AlMnLiF6 [P-31c, trigonal] by HSE => calculated bandgap energy 6.8 eV
Dy2CO [C2/c, monoclinic], (24-1) surface by r²SCAN => workfunction 3.0 eV
C4H9NO4S [Pc, monoclinic] by r2SCAN+D4 => average volume per atom 9 Å³ per atom [experimental value: volume = 9.66 Å³/atom (133 K, diffraction)]
V4Y3SrO16 [P-4m2, tetragonal] by r²SCAN => average volume per atom 14 Å³ per atom
Ge2ZnO2Cl2 [C2/m, monoclinic] by rev-vdW-DF2 (remark: doubtful: two programs disagree under rev-vdW-DF2) => effective mass of electrons 0.60 m_e
Pt6Ni5Hf [Cmmm, orthorhombic] by r²SCAN => magnitude of the Pt spin magnetic moment with spin-orbit coupling 0.21 Bohr magnetons, net μ_spin (SOC) 4.96 μB per formula unit
LaIrSi [P21/c] by r²SCAN => Ir–Si nearest-neighbor distance 2.33 angstrom, La–Ir nearest-neighbor distance 2.95 angstrom
InBiS2 [R-3m, rhombohedral], electron transport by r2SCAN + spin-orbit coupling (remark: The undoped crystal's own electrons and holes change the coefficient by 10 μV/K or more up to 10²¹ per cm³ at 300 K, up to 10²¹ at 600 K and up to 10²¹ at 900 K, and the second set's often at heavier doping and lower temperature too. Those values hang on the overlap, and on giving electrons and holes the same relaxation time. r2SCAN can close a real gap. HSE06 gives these bands no gap) => largest ratio of power factor to scattering time at 600 K 0.30 ×10¹⁰ W/(m K² s), largest ratio of power factor to scattering time at 900 K 0.73 ×10¹⁰ W/(m K² s)
Na2Se (111)/hexagonal MoTe2 (0001) stack by r2SCAN+rVV10 => interfacial work of separation 0.259 J/m^2, minimum distance across the interface d_min 3.18 angstrom, interfacial dipole shift -0.615 eV
Al6Co [Cmcm, orthorhombic] by r²SCAN => absorption cross section per particle volume (C_abs/V) for a small sphere immersed in water, 400 to 700 nm 8.4 μm²/μm³, absorption cross section per particle volume (C_abs/V) for a small sphere immersed in water, 700 to 1350 nm 2.6 μm²/μm³
Mg2Ge3O8 [C2/m, monoclinic] by PBE0 => Eg^PBE0 6.05 eV
In2TeSe [P-6m2, hexagonal], neutral V_In, site 2g at 0 0 0.08, In-rich by r2SCAN+rVV10 => energy of formation with atoms fixed at their unrelaxed positions 3.25 eV
I41/amd MoB(001) on Fm-3m SrS(100) by r2SCAN+rVV10 (remark: this method failed a lab check: work of separation) => interfacial work of separation 1.15 J/m^2
Ni4Hg4OF13 [F-43m, cubic] by r²SCAN => calculated bandgap energy 0.0 eV
Bi3O4Br [Pnna, orthorhombic] by r²SCAN => calculated direct gap Eg,dir with spin-orbit coupling included 2.78 eV
AlPtTa2 [P4mm, tetragonal] by r²SCAN => mean Bader basin volume V_Bader of Ta 17.7 Å3, mean Bader basin volume V_Bader of Pt 21.4 Å3, mean Bader basin volume V_Bader of Al 8.4 Å3
VGeP [I4mm, tetragonal] by GGA-PBEsol => C13 80.47 GPa, C33 220.4 GPa, C44 130.6 GPa, polycrystalline Poisson's ratio ν (Hill average) 0.184, longitudinal wave speed cL in a polycrystal 6.921 km/s, transverse sound velocity vt of the polycrystalline aggregate 4.306 km/s
AlxGa1−xSb (x = 0.1875)/GaSb heterostructure, strained to GaSb (110) by HSE06 + spin-orbit coupling => conduction band step from the first layer to the second layer -0.129 eV, valence band step from the second layer to the first layer -0.080 eV, calculated band gap Eg of the first layer 0.802 eV, calculated band gap Eg of the second layer 0.593 eV
TiGa2F6 [C2/m, monoclinic] by r2SCAN+U+rVV10 => electron DOS mass mde 27 m_e, 300 K effective density of conduction-band states NC 3.4e+21 per cm³, gap to the next-higher conduction band 0.00 eV, hole effective mass 1.6 m_e, hole DOS effective mass 3.6 m_e, effective density of states at the valence band edge at 300 K 1.7e+20 per cm³
Zn3Ag2Mg4 [P-3m1, trigonal] by r²SCAN => unscreened intraband plasma energy 7.14 eV, minimum unscreened plasma energy over polarizations 6.27 eV, lowest-energy plasmon 10.71 eV, plasmonic quality factor −ε1/ε2 at 633 nm 1.0, solar-weighted absorptance of an optically thick sample 20 %, visible transmittance T_vis at a film thickness of 10 nm 14 %
CuEu2H6 [P-3m1, trigonal] by LDA+U => calculated bandgap energy 0.0 eV
Hf3TiZn8 [P3m1] by r²SCAN => rigidity modulus 77.8 GPa, Young's modulus 192 GPa, Poisson's ratio 0.24, mass density 9.69 g cm⁻³, bulk modulus of elasticity 122 GPa, elastic anisotropy index Aᵁ 0.01
Zr6IrPd [I4/mmm] by r²SCAN => DOS at EF 0.87 per eV per atom
Sr2Sc2(B2O5)(BO3)2 [P-1], (01-1) surface, ending in Sr over O, from the bulk band edges by r²SCAN => valence band maximum below the vacuum level 5.5 eV
Ga5Ge [Cmmm, orthorhombic] by r²SCAN => DOS at EF 0.36 per eV per atom
c-trizirconium tetranitride, O_N by r2SCAN with HSE06 band edges (remark: further charges may be stable) => (+1/0) level relative to the valence band maximum 1.56 eV, (+1/0) level's depth below the conduction band minimum 0.00 eV
Zn4Mg8Ba [I4/mmm, tetragonal] by r²SCAN => width of the hyperbolic frequency range 0.00 eV, average interband dielectric loss factor ε″ over the 800–2500 nm band 66
Ta2SrLiO6F [Imma, orthorhombic] by r²SCAN => main component Vzz of the EFG tensor at Li -0.166 ×10²¹ V/m², η of the EFG at Li 0.01, size of the Li NMR quadrupolar coupling CQ 0.160 MHz, highest NQR transition frequency for Li 0.080 MHz, main component Vzz of the EFG tensor at Sr -3.15 ×10²¹ V/m², η of the EFG at Sr 0.94
Zn4BeS4Te [R3m, rhombohedral] by r²SCAN => calculated Eg^dir 0.836 eV
SnTaRu2 [I4/mmm, tetragonal] by r²SCAN => plasma frequency ωp 3.39 eV, r.m.s. Fermi speed 4.37 ×10⁵ m/s, figure of merit ρ0λ 19.1 ×10⁻¹⁶ Ω m², lowest free-carrier plasma energy 1.98 eV, maximum plasma frequency 3.90 eV, ρλ product along the best axis 14.4 ×10⁻¹⁶ Ω m²
C10H12N6O [C2/c, monoclinic] by r2SCAN+rVV10 shifted to the HSE06 gap => long-wavelength refractive index 1.79, optical dielectric constant 3.21, refractive index n (λ = 589 nm) 1.91, static electronic birefringence 0.458, refractive-index anisotropy at 589 nm 0.678, optical absorption edge at 1 μm⁻¹ (direct transitions only) 3.12 eV
tetragonal barium dioxide by HSEsol => optical dielectric constant 3.31